First-principles data

Crystal	Symmetry	Case	measured	Method	Remark	Result
FeS	P6̄m2, no. 187	at 3 GPa	FeS (P4/nmm): Sommerfeld coefficient 3.8 mJ/(mol K²) (from 0.4 to 15 K, from the heat capacity, on crystals)	PBEsol+DMFT	not the ground state	Sommerfeld constant 36.18 mJ/(mol K²)
ZnSnP2O7	P-1	-	-	r2SCAN	-	heat capacity at constant volume (50 K) 43 J/(mol K); heat capacity at constant volume (100 K) 88 J/(mol K); heat capacity at constant volume (200 K) 147 J/(mol K); heat capacity at constant volume (298 K) 184 J/(mol K); heat capacity at constant volume (600 K) 239 J/(mol K); heat capacity at constant volume (1000 K) 260 J/(mol K)
ZrNiP₂	P4/nmm, no. 129	-	-	r2SCAN	-	E_hull 25 meV/atom; cohesive energy 5.31 eV atom⁻¹; N(EF) 0.25 per eV per atom; γ_bare 2.40 mJ/(mol K²); theoretical density 6.08 g/cm3
MgAg₅Zn₂	I4/mmm, no. 139	-	-	r2SCAN	-	E_hull 41 meV/atom; cohesive energy 2.42 eV atom⁻¹; N(EF) 0.28 per eV per atom; γ_bare 5.36 mJ/(mol K²); theoretical density 8.71 g/cm3
Y₂Co₅Ga₂	R3̄m, no. 166	-	-	r2SCAN	-	E_hull 83 meV/atom; cohesive energy 4.43 eV atom⁻¹; N(EF) 0.60 per eV per atom; γ_bare 12.69 mJ/(mol K²); theoretical density 7.51 g/cm3
NaCl-type TmN	-	-	-	r2SCAN	-	heat capacity at constant volume (50 K) 8.6 J/(mol K); heat capacity at constant volume (100 K) 20.4 J/(mol K); heat capacity at constant volume (200 K) 34.6 J/(mol K); heat capacity at constant volume (298 K) 41.4 J/(mol K); heat capacity at constant volume (600 K) 47.4 J/(mol K); heat capacity at constant volume (1000 K) 49.0 J/(mol K)
Ca₃Pt₄Ge₄	Immm, no. 71	-	-	r2SCAN	-	E_hull 79 meV/atom; cohesive energy 4.88 eV atom⁻¹; N(EF) 0.42 per eV per atom; γ_bare 11.0 mJ/(mol K²); theoretical density 9.56 g/cm3; ΔEf with SOC -0.819 eV atom⁻¹
NiPd₁₂Al₃	P4/mmm, no. 123	-	-	r2SCAN	-	E_hull 60 meV/atom; cohesive energy 4.48 eV atom⁻¹; N(EF) 0.72 per eV per atom; γ_bare 27.2 mJ/(mol K²); theoretical density 10.23 g/cm3
PrFeSb₃	Pbcm, no. 57	-	-	r2SCAN	-	E_hull 53 meV/atom; N(EF) 0.38 per eV per atom; γ_bare 4.50 mJ/(mol K²); theoretical density 7.41 g/cm3; total magnetic moment without the 4f contribution 0.00 μB per formula unit
LaNiC	P42/mmc	-	-	r2SCAN	-	E_hull 0.0 meV/atom; cohesive energy 5.73 eV atom⁻¹; N(EF) 0.37 per eV per atom; γ_bare 2.61 mJ/(mol K²); theoretical density 6.71 g/cm3
cubic BAs	F4̄3m, no. 216	-	standard entropy 31.5 J/(mol K) (298 K)	r2SCAN	-	S_vib at 50 K 1.0 J/(mol K); S_vib at 100 K 6.2 J/(mol K); S_vib at 200 K 19.0 J/(mol K); S_vib at 298 K 30.8 J/(mol K); S_vib at 600 K 58.8 J/(mol K); S_vib at 1000 K 82.6 J/(mol K)
Mg₁₄ZrAl	P6̄m2, no. 187	-	-	r2SCAN	-	E_hull 89 meV/atom; cohesive energy 2.06 eV atom⁻¹; N(EF) 0.37 per eV per atom; γ_bare 13.8 mJ/(mol K²); theoretical density 2.16 g/cm3